First-principles data

* LaYO2Te (I4mm, No. 107), at 300 kelvin: DFT-r2SCAN phonon thermal conductivity 5.3 W/m-K, lattice thermal conductivity κl in the absence of isotopic disorder 5.3 W/m-K, lattice thermal conductivity of a polycrystal with 100 nm grains 4.1 W/m-K, phonon thermal diffusivity 3.0 mm²/s, CV 1.74 MJ/(m³ K), anharmonic linewidth/frequency (heat-capacity-weighted, %) 1.9
* Cu2MnTe2 (F-43m, No. 216): DFT-r2SCAN calculated band gap 0.8 eV
* CsMnIn2Br5 (I4/mcm, No. 140): r²SCAN+U+rVV10 Néel temperature TN 4.0 K, mean-field transition temperature TMF 5.6 K, Curie–Weiss temperature -5.6 K, bandwidth of the spin-wave dispersion 0.57 meV, highest magnon speed 0.39 km s⁻¹, lowest magnon propagation speed 0.31 km s⁻¹
* MnBeSeTe (P3m1, No. 156), lattice fixed to that of ZnBeSeTe: DFT-r2SCAN maximum site-projected spin moment 4.386 μ_B
* ErCo2Si2 (I4/mmm, No. 139): DFT-r2SCAN width of the hyperbolic region 0.00 eV, mean interband ε″ (800–2500 nm) 32
* L21-Ni2TiAl: HSE06+D3 magnetization M 0.2 μB per atom
* Pd7GaAs2 (I4/mmm, No. 139): DFT-r2SCAN Re εr at 633 nm wavelength -8.6, imaginary part of the dielectric function at 633 nm 23
* Cu2CdSiTe4(001)/SnSe(010) [Cmcm] interface: r²SCAN+rVV10 with HSE06 band edges valence band discontinuity ΔEv (positive if higher in Cu2CdSiTe4) -0.120 eV, conduction band discontinuity ΔEc (positive if higher in Cu2CdSiTe4) 0.530 eV
* Pd4Pt7Cu (P-3m1, No. 164): DFT-r2SCAN ρλ along the worst axis 11.4 ×10⁻¹⁶ Ω m², degree of spin polarization of the current 1 %
* Cd5Se3Te2 (100) (I-4m2, No. 119), slab thickness = 4.4 Å: HISS calculated band gap 2.8 eV; vs measured: CdSe0.6Te0.4 (hexagonal, P63mc): band gap = 1.55 eV (film, optical absorption)
* Mg2AgZn2Hg (C2/m, No. 12): HSEsol cell volume per atom 18 Å3/atom
* PtTe2F (C2/m, No. 12): r²SCAN+rVV10 me* 0.30 mₑ
* CaBi2O4 (Pnma, No. 62): DFT-r2SCAN principal EFG component Vzz at the Ca site 3.09 ×10²¹ V/m², electric field gradient asymmetry η at the calcium nucleus 0.55, modulus of the calcium nuclear quadrupole coupling e²Qq/h 3.05 MHz, highest-frequency Ca NQR line 0.632 MHz
* TlAlGeO4 (P31c, No. 159): DFT-r2SCAN mean Bader atomic volume of thallium 29.3 Å3, mean Bader atomic volume of aluminum 3.5 Å3, mean Bader atomic volume of germanium 7.6 Å3, mean Bader atomic volume of oxygen 17.2 Å3
* K2MgH4 (I4/mmm), H vacancy, site 4e at 0 0 0.15: r²SCAN with HSE06 band edges zero-phonon line (ZPL) for hole capture at q = 0 2.70 eV, reorganization energy for hole capture by the q = 0 defect 0.77 eV, ⟨ħω⟩ (h⁺ capture, initial q = 0) 93 meV, S (Huang–Rhys, lower bound) for h⁺ capture at q = 0 8.3, ΔEb (classical, nonradiative hole capture, q = 0) 1.19 eV, emission peak energy for radiative hole capture in charge state 0 1.92 eV
* Ag5Au6Al (Cmmm): DFT-r2SCAN unscreened plasma energy of the conduction electrons 7.64 eV, lowest unscreened intraband plasma energy over electric-field directions 7.42 eV, negative of the ratio of the real to the imaginary part of the permittivity at 633 nm 3.5, absorptance averaged over the solar spectrum in the opaque limit 18 %, T_vis of a 10 nm film 50 %, width of the hyperbolic region 0.00 eV
* YMg2Cr3S8 (R-3m, No. 166), at 600 kelvin: DFT-r2SCAN grain-interior phonon thermal conductivity parallel to a at 100 nm grain size 3.5 W/m-K, κL ∥ b (within one 100 nm grain) 3.5 W/m-K, c-axis lattice thermal conductivity of a single 100 nm grain 3.6 W/m-K
* Cr4Ga (I4/m, No. 87): DFT-PBEsol DOS within ~0.2 eV of EF 0.701 states/eV per atom, Voigt–Reuss–Hill shear modulus 124.7 GPa, E_Hill 319.5 GPa, c11 406.5 GPa, c12 149.1 GPa, c13 167.3 GPa
* pyrochlore LHO, element: La: r²SCAN, harmonic lowest Γ-point optical phonon frequency (r2SCAN, negative if imaginary) 52 cm⁻¹, max. phonon frequency at q = 0 (r2SCAN, without NAC) 756 cm⁻¹, softest cell-doubling zone-boundary phonon in r2SCAN (imaginary frequencies given as negative) 53 cm⁻¹, softest unstable phonon frequency calculated with the r2SCAN functional (negative, or 0 if there is none) 0 cm⁻¹, highest frequency in the r²SCAN phonon dispersion 760 cm⁻¹, first moment of the normalized r2SCAN phonon density of states 308 cm⁻¹; vs measured: highest zone-centre phonon = 755 cm⁻¹ (pyrochlore, powder, highest Raman-active mode, F2g, Raman spectroscopy)
* ZnWO4(110)/BaZnF4(010) interface, lattice match 2: r²SCAN+rVV10 with HSE06 band edges valence band discontinuity ΔEv (positive if higher in ZnWO4) 1.29 eV, conduction band discontinuity ΔEc (positive if higher in ZnWO4) -1.53 eV
* TlIn3S3 (Pnnm, No. 58), temperature: 300, bands: hse06, carriers: electrons, doping: 19: perturbation theory (r²SCAN) high-frequency dielectric constant used as input to AMSET 9.2
* InTeS (P21/c, No. 14): r²SCAN+rVV10 energy above the convex hull 58 meV/atom, cohesive energy of the solid 3.24 eV atom⁻¹, theoretical density 5.50 g/cm^3, formation energy with SOC -0.493 eV atom⁻¹
* Pb3ZrTi2O9 (Cm, No. 8): DFT-r2SCAN average high-frequency dielectric constant ε∞ 6.00, mean polar optical phonon energy 56 meV, mean energy of the phonon modes ⟨Eph⟩ 37 meV
* C5H10CuO6 (P21, No. 4): r²SCAN+rVV10 in-plane conduction-band effective mass 4.6 mₑ, electron DOS mass mde 9.1 mₑ, effective density of states in the conduction band at 300 K 6.8e+20 cm⁻³, E(next same-spin CB) − E(lowest CB) 0.00 eV, opposite-spin CB edge relative to the overall CB minimum 2.38 eV, hole mass 4.7 mₑ